Calculated properties

compound & symmetry & system & theory & remark & result & measured \\
\hline
B6 Ca1 Hf1 O18 Sr6 & R-3, rhombohedral & Hf-site Nb (Nb_Hf) & r2SCAN with HSE06 band edges & further charges may be stable & zero-phonon line for hole capture in charge state 0 3.43 eV; relaxation energy E_rel (hole capture, initial charge 0) 1.20 eV; mean phonon energy of the q → q + 1 hole-capture transition with q = 0 87 meV; lower bound on the Huang–Rhys factor S for hole capture in charge state 0 13.8; vertical emission energy for radiative hole capture by the 0 state 2.23 eV & - \\
O1 S2 Y2 & P21/c, monoclinic & O-site F (F_O), in the growth that favours it most & r2SCAN with HSE06 band edges & further charges may be stable & ΔEf(q = +1) with the Fermi energy at the VBM -2.25 eV & - \\
ordered Sr0.75Ca0.25Se2 & P2, monoclinic & +0.8% uniaxial strain along [001] & HSE06 & - & lowest ω_opt(Γ) (< 0 if imaginary) 52.82 cm-1 & - \\
CrB4 (chromium tetraboride) & Pnnm, orthorhombic & - & the RPA on the volume (on r2SCAN's orbitals) & - & V0 (RPA) 7.39 Å3/atom & CrB4 (Immm): volume = 7.48 Å³/atom (293 K, diffraction) \\
Ga1 Ge1 S1 & R-3m, rhombohedral & - & r2SCAN + spin-orbit coupling & - & energy separation of the spin-split valence bands 0.00 meV; linear spin-splitting coefficient for holes 0.00 eV Å; spin splitting ΔCB 0.00 meV; conduction-band spin-splitting constant α 0.00 eV Å & - \\
orthorhombic copper zinc silicon selenide & - & - & r2SCAN & - & Cu 3d electron count per atom (filled states) 9.8; Cu 3d-band center vs. VBM (occupied states) -1.91 eV; Zn 3d electron count per atom (filled states) 10; Zn 3d-band center vs. VBM (occupied states) -7.57 eV; Si 3p electron count per atom (filled states) 2.3; Se 4p electron count per atom (filled states) 4.8 & - \\
Al3TiO6 (aluminum titanium oxide) & P1, triclinic & - & r2SCAN+U & - & elastic shear modulus 126 GPa; E-modulus 321 GPa & - \\
W-Pd-Zn compound WPd9Zn2 & P4/mmm, tetragonal & - & r2SCAN & - & abs. cross section per particle volume (small sphere in water, 400–700 nm) 11 μm²/μm³; abs. cross section per particle volume (small sphere in water, 700–1350 nm) 3.0 μm²/μm³ & - \\
CuMgVO4 (copper magnesium vanadium oxide) & Cmcm, orthorhombic & negative charge carriers (e⁻) & r2SCAN + spin-orbit coupling & The undoped crystal's own electrons and holes change the coefficient by 10 μV/K or more up to 10¹⁸ per cm³ at 900 K, and the second set's often at heavier doping and lower temperature too. Those values hang on the gap, and on giving electrons and holes the same relaxation time. r2SCAN usually makes a gap too narrow. HSE06 gives these bands a gap of 2.62 eV; The electrons are so heavy that they may hop rather than move in bands, which the calculation assumes & Seebeck coefficient at 900 K and a carrier concentration of 1e+18 cm⁻³ -383 μV/K; Seebeck coefficient at 900 K and a carrier concentration of 1e+19 cm⁻³ -644 μV/K; Seebeck coefficient at 900 K and a carrier concentration of 1e+20 cm⁻³ -455 μV/K; Seebeck coefficient at 900 K and a carrier concentration of 1e+21 cm⁻³ -257 μV/K & - \\
SnMoO4 & I41md & at 600 K & r2SCAN & - & single-grain lattice thermal conductivity κl (a axis, 100 nm grain) 7.6 W m-1 K-1; phonon thermal conductivity in the b direction inside one 100 nm grain 7.6 W m-1 K-1; lattice contribution to the thermal conductivity along c within one grain of size 100 nm 9.5 W m-1 K-1 & - \\
ordered Sr1.5Ca1.5Pd2 & Amm2, orthorhombic & - & r2SCAN & - & elastic shear modulus 19.3 GPa; E-modulus 49.7 GPa; Poisson's ratio 0.29; D_calc 4.87 g/cm^3; inverse volume compressibility 39.2 GPa; Ranganathan–Ostoja-Starzewski anisotropy index 0.22 & - \\
C6H18Mn2O16 & P-1 & - & r2SCAN+U+rVV10 & - & electric field gradient Vzz at Mn 1.45 ×10²¹ V/m²; asymmetry parameter η of the Mn EFG tensor 0.64; absolute value of eQV_zz/h at the manganese nucleus 11.6 MHz; highest-frequency Mn NQR line 3.25 MHz & - \\
V5O12 (vanadium oxide) & C2, monoclinic & - & r2SCAN+U & - & energy separation to the next valence band of the same spin 1.09 eV & - \\
Ca2HfSnN4 & P2/m & at 300 K & r2SCAN & - & upper cut-off frequency enclosing 50% of the integrated spectral thermal conductivity κ(ω) 86 cm-1; upper cut-off frequency enclosing 90% of the integrated spectral thermal conductivity κ(ω) 269 cm-1 & - \\
Eu1 O6 Sb1 Sn1 & P312, trigonal & - & r2SCAN & - & ω_max 679 cm-1; frequency of the highest longitudinal optical (LO) mode at the Γ point 678 cm-1; centroid of the phonon DOS 361 cm-1; Debye characteristic temperature from the first moment of the phonon spectrum 692 K; maximum phonon gap 57 cm-1; energy of zero-point lattice vibrations 67.1 meV atom⁻¹ & - \\
Ba2HfO4 (barium hafnium oxide) & I4/mmm, tetragonal & Hf-site Mn (Mn_Hf), in the growth that favours it most & r2SCAN with HSE06 band edges & further charges may be stable & ΔEf(q = -1) with the Fermi energy at the VBM 3.25 eV; ΔEf(q = -2) with the Fermi energy at the VBM 6.82 eV & - \\
LaIr2Ga2 & I4/mmm & (101) surface, ending in Ga over Ir & r2SCAN & - & out-of-plane displacement of outer gallium atoms (positive away from the slab centre) 0.33 Å & - \\
NaTaN2 (sodium tantalum nitride) & I-42d, tetragonal & - & PBE0-1/3 & - & computed lowest direct bandgap 5.127 eV & - \\
Bi1 O6 Si2 Tl1 & P-1, triclinic & - & r2SCAN & - & net magnetization 0.00 Bohr magnetons per atom & - \\
YGe2 & Cmmm & - & r2SCAN & - & Y 4d partial density of states at the Fermi level per eV per Y atom 0.43; Ge 4s partial density of states at the Fermi level per eV per Ge atom 0.025; Ge 4p partial density of states at the Fermi level per eV per Ge atom 0.33 & - \\
Ag3 Cu1 Se6 Si2 & P1, triclinic & - & PBEsol & - & ΔHf -0.23 eV per atom & - \\
B1 potassium iodide & - & - & BEEF-vdW & - & ΔHf -1.57 eV per atom & formation enthalpy = -327.9 kJ/mol (298 K) \\
BaHgS2 (barium mercury sulfide) & Pmc21, orthorhombic & - & HSE06 & - & electronic dielectric constant 5.76; refractive index n 2.40; birefringence Δn 0.048; reflectivity below the band gap 0.169; electronic polarisability 16.3 Å³ per formula unit & - \\
LiNpF6 (lithium neptunium fluoride) & C2/m, monoclinic & Np-237 Moessbauer spectrometry & r2SCAN & - & isomer shift at Np nuclei (NpAl2 standard) -39 mm/s & - \\
CuNb13O33 (copper niobium oxide) & C2/m, monoclinic & +4.5% biaxial strain in the (100) plane, other dimensions held & HSE06 & - & computed lowest direct bandgap 2.381 eV; strain energy 58.84 meV atom⁻¹; mean biaxial stress (tension positive) 12.57 GPa & - \\
S (sulfur) & C2/c, monoclinic & at 1.5 GPa & LC-ωPBE & - & computed lowest direct bandgap 7.854 eV & - \\
Ba2ZnZrS5 (barium zinc zirconium sulfide) & Cmc21, orthorhombic & - & r2SCAN + spin-orbit coupling & The undoped crystal's own electrons and holes change the coefficient by 10 μV/K or more up to 10¹⁸ per cm³ at 900 K, and the second set's often at heavier doping and lower temperature too. Those values hang on the gap, and on giving electrons and holes the same relaxation time. r2SCAN usually makes a gap too narrow. HSE06 gives these bands a gap of 1.78 eV & thermopower of the undoped material at 600 K assuming DOS-proportional scattering -886 μV/K; thermopower of the undoped material at 900 K assuming DOS-proportional scattering -673 μV/K & - \\
Zr-Ni-Pt compound ZrNiPt2 & I4/mmm, tetragonal & - & r2SCAN & - & real part of the dielectric function at 633 nm 11; imaginary relative permittivity (2nk) at 633 nm 19 & - \\
ordered AgCd0.5Zn1.5GaS4 & P1, triclinic & Zn-site Al (Al_Zn), site 1a at 0.99 0.5 0.76, in the growth that favours it most & r2SCAN with HSE06 band edges & - & ΔEf(q = +1) with the Fermi energy at the VBM -1.23 eV; ΔEf(q = 0) with the Fermi energy at the VBM 1.40 eV; ΔEf(q = -1) with the Fermi energy at the VBM 4.65 eV & - \\
Cd1 In1 Sb1 Te1 & R3m, rhombohedral & - & r2SCAN + spin-orbit coupling & The undoped crystal's own electrons and holes change the coefficient by 10 μV/K or more up to 10¹⁸ per cm³ at 600 K and up to 10¹⁹ at 900 K, and the second set's often at heavier doping and lower temperature too. Those values, of which some even have their sign reversed, hang on the gap, and on giving electrons and holes the same relaxation time. r2SCAN usually makes a gap too narrow. HSE06 gives these bands a gap of 0.55 eV & intrinsic Seebeck coefficient at room temperature -381 μV/K; intrinsic Seebeck coefficient at 600 K -214 μV/K; intrinsic Seebeck coefficient at 900 K -151 μV/K & - \\
C3 In1 N6 Y1 & Cm, monoclinic & - & HSE06+BSE & - & binding energy of the first direct exciton 0.669 eV & - \\
HfTi3Zn2 & P-3m1 & - & MACE-MPA-0 (machine-learned potential) & - & lowest ω_opt(Γ) (< 0 if imaginary) 81.98 cm-1 & - \\